Calculated properties

C11b AlCr<sub>2</sub>, -1.6% biaxial strain in the (110) plane / HSE06 / volume 12 Å³ per atom
hexagonal F<sub>8</sub>K<sub>3</sub>Re (space group P6<sub>3</sub>mc, hexagonal) / r²SCAN / volume 15 Å³ per atom
monoclinic PdTaTe<sub>2</sub> (space group P2<sub>1</sub>/c, monoclinic) / r2SCAN+rVV10 / volume 24 Å³ per atom
AlB2-type BaGa2 (space group P6/mmm) / r²SCAN / volume 29 Å³ per atom
zinc-blende CdTe (space group F-43m) / r2SCANh / volume 35 Å³ per atom; vs expt.: volume 34.01 Å³/atom (diffraction)
orthorhombic Hf<sub>6</sub>TaZr (space group Amm2, orthorhombic) / HSE06 / volume 22 Å³ per atom
rhombohedral AgIMg<sub>2</sub>O<sub>6</sub> (space group R3, rhombohedral) / GGA-PBEsol / volume 11 Å³ per atom
In5GaSb5As (space group P3m1), -0.75% biaxial strain in the (0001) plane / PET-OMAD-S+D3(BJ) (machine-learned potential) / volume 31 Å³ per atom
orthorhombic AuCa<sub>2</sub>Ga<sub>3</sub> (space group Pmm2, orthorhombic) / r²SCAN / volume 22 Å³ per atom
orthorhombic Fe<sub>3</sub>Ni<sub>2</sub>PdPt<sub>2</sub> (space group Pmmm, orthorhombic) / GGA-PBEsol / volume 13 Å³ per atom
GdTa<sub>0.125</sub>Nb<sub>0.875</sub>O<sub>4</sub> (space group C2/c, monoclinic), random-alloy phase / r²SCAN / volume 13 Å³ per atom
rhombohedral As<sub>7</sub>Cs<sub>2</sub>Li (space group R3m, rhombohedral) / r2SCAN+rVV10 / volume 31 Å³ per atom
Cs2TlCuBr4 (space group Cmcm) / r2SCAN+rVV10 / volume 46 Å³ per atom
KRbAg2O4 (space group Amm2) / r²SCAN / volume 20 Å³ per atom
trigonal Cs<sub>3</sub>O<sub>8</sub>P<sub>2</sub>Sc (space group P-3m1, trigonal) / r²SCAN / volume 17 Å³ per atom
Y2PtAl (space group Amm2) / GGA-PBEsol / volume 23 Å³ per atom
Sc6Zr2N (space group C2/c) / r²SCAN / volume 22 Å³ per atom
orthorhombic BaGeNa<sub>2</sub>SSe<sub>3</sub> (space group Cmc2<sub>1</sub>, orthorhombic) / PET-OMAD-S (machine-learned potential) / volume 26 Å³ per atom
orthorhombic Cl<sub>2</sub>OTe (space group Pca2<sub>1</sub>, orthorhombic) / HSE06+D3(BJ) (remark: doubtful: it relaxed to a cell whose proportions differ from the given one's by over 8%) / volume 22 Å³ per atom
chalcopyrite copper gallium ditelluride, -1.5% uniaxial strain along [110] / HSE06 / volume 27 Å³ per atom
tetragonal AlF<sub>5</sub>OW (space group I4/m, tetragonal) / r2SCAN+U / volume 13 Å³ per atom
hexagonal Ag<sub>2</sub>In<sub>3</sub>NiY<sub>3</sub> (space group P-62m, hexagonal) / r²SCAN / volume 22 Å³ per atom
Ba3Al3N5 (space group P-1) / r²SCAN / volume 16 Å³ per atom
monoclinic BaGa<sub>2</sub>Se<sub>6</sub>Sn (space group C2/c, monoclinic) / r2SCAN+rVV10 / volume 29 Å³ per atom